Computed values

Crystal & Symmetry & System & Theory & Remark & V/N [Å³/atom] & observed \\
\hline
tetragonal PdAu₅ & P4/mmm & - & SOGGA & - & 16 & - \\
tetragonal InMg₄AgLa & P4/mmm & - & PBEsol+D3(BJ) & - & 23 & - \\
Ti4ZrS5Se5 & P3m1 & - & rVV10 & - & 22 & - \\
tetragonal Ru₈Mo & I4/mmm & - & r²SCAN & - & 14 & - \\
Ni3Ga2Al & P4/mmm & - & DFT-LDA & - & 11 & - \\
triclinic C₃H₇PO₂ & P1̄ & - & r2SCAN+D3(BJ) & - & 10 & - \\
cubic Pb₂K₂O₃ & I2₁3 & - & r2SCAN+rVV10 & - & 21 & volume = 21.31 Å³/atom (diffraction) \\
tetragonal Ca₄AsS₂Cl & I4/mmm & - & GGA-PBEsol & - & 24 & - \\
trigonal CdAgLaP₂ & P3m1 & - & HSE & - & 22 & - \\
C6H6N4O3Pb & P21/c & - & r2SCAN+rVV10 & - & 10 & volume = 10.72 Å³/atom (298 K, diffraction) \\
monoclinic FeBa₃Sb₂O₉ & C2/m & - & r2SCAN+U & - & 14 & - \\
tetragonal Zr₁₁Sb₁₈ & I4̄2d & - & r²SCAN & - & 24 & volume = 23.73 Å³/atom (293 K, diffraction) \\
NiRuP & F-43m & - & r²SCAN & - & 13 & - \\
cubic CrV₃C₄ & Pm3̄m & - & r²SCAN & - & 9 & - \\
orthorhombic Sn₃InMg & Ama2 & - & r²SCAN & - & 29 & - \\
tetragonal RuHfZr & I4mm & - & PET-OMat-S (machine-learned potential) & - & 19 & - \\
V11Rh & Immm & - & r²SCAN & - & 13 & - \\
AlMoO4 & Cmmm & - & r2SCAN+U & - & 10 & - \\
orthorhombic ordered Ge₀.₂₅Si₀.₇₅ & Cmme & - & r²SCAN & - & 22 & - \\
Zr2NiS4 & Cm & -1.5% uniaxial strain along [010] & GFN1-xTB (tight binding) & doubtful: it relaxed to a cell whose proportions differ from the given one's by over 8% & 20 & - \\
monoclinic NiTeO₄ & P2₁/c & - & r2SCAN+U & - & 11 & - \\
Hf2Pt3 & I4/mmm & - & HSE & - & 18 & - \\
monoclinic RuLiO₃ & P2₁/m & - & MACE-MPA-0 (machine-learned potential) & doubtful: it relaxed to a cell whose proportions differ from the given one's by over 8% & 13 & - \\
La2Pt4AuSn3 & P-4m2 & - & r²SCAN & - & 22 & - \\